Crystal	Symmetry	Case	observed	Method	Atomic volume [A^3/atom]
La2Rh4CuSn3 intermetallic	P-4m2, tetragonal	-	-	DFT-r2SCAN	20.9
A-site-ordered perovskite BiCu3Cr4O12	-	-	-	r2SCAN+U	9.7
hafnium indium nitride (Hf6InN)	R-3, rhombohedral	-	-	DFT-r2SCAN	19.6
Mg2TeSe	R-3m, rhombohedral	-	-	DFT-r2SCAN	23.4
Ga2Se2S	Cm, monoclinic	-4.5% biaxial strain in the (100) plane	-	rVV10	23.0
hafnium manganese phosphide (Hf6MnP2)	P-62m, hexagonal	-	-	DFT-r2SCAN	18.2
RbAcS2	R-3m	-	-	r2SCAN+rVV10	32.5
potassium lanthanum osmium iodide (K2La6OsI12)	P21/c, monoclinic	-	-	r2SCAN+rVV10	42.8
strontium mercury neptunium iodide (SrHgNpI6)	P312, trigonal	-	-	r2SCAN+rVV10	46.3
MnNiRh2	I-4m2	-	-	DFT-r2SCAN	13.0
gadolinium carbide (Gd3C)	Immm, orthorhombic	-	-	DFT-r2SCAN	26.5
SnSbS2Br	P21/m, monoclinic	-	-	r2SCAN+rVV10	30.2
NiCu3Zn4 intermetallic	P4/mmm, tetragonal	-	-	DFT-r2SCAN	12.2
TaNb3V4Al4 intermetallic	Pmm2, orthorhombic	-	-	r2SCAN+SOC	15.5
CeAs2O6F2	P-3m1, trigonal	-	-	r2SCAN+rVV10	14.5
calcium copper aluminum selenide (Ca2CuAlSe4)	I-42m, tetragonal	-	-	DFT-r2SCAN	27.8
Mg2CrTa2O8	P-1	-	-	r2SCAN+U	11.4
HgTe	F-43m	-	volume 33.50 Å³/atom (diffraction)	DFT-r2SCAN	35.6
In4GeS3	I4/mmm, tetragonal	at 2 GPa	-	MACE-MPA-0 (machine-learned potential)	22.0
magnesium manganese vanadium oxide (Mg14MnVO16)	P4/mmm, tetragonal	-	-	r2SCAN+U	9.5
BeCu2SiS4	I-42m	-	-	BEEF-vdW	17.2
KNa2In3I6	C2/m	-	-	r2SCAN+rVV10	38.9
Mn24Al5 intermetallic	I-43m, cubic	-	-	DFT-r2SCAN	13.5
neodymium zinc iridium oxide (Nd2ZnIrO6)	P21/c, monoclinic	-	-	DFT-r2SCAN	12.3
VRhIrGa	I-4m2	-	-	DFT-r2SCAN	13.7
hexagonal Pd2Ge	-	-	-	DFT-r2SCAN	15.1
La4Ag3O4S4	I-42m, tetragonal	-	-	DFT-r2SCAN	19.5
Cd2Al2SiGeN6	P1, triclinic	-	-	DFT-PBEsol	11.7
Ti5ZnIn4 intermetallic	P4/mmm, tetragonal	-	-	DFT-r2SCAN	18.3
GaSF	R3m	at 6 GPa	-	vdW-DF-cx	16.9
ScVO2(TeO3)2	P21/c	-	volume 13.98 Å³/atom (298 K, diffraction)	DFT-HSE06	15.9
Hf3BN2	Immm, orthorhombic	-	-	DFT-r2SCAN	12.3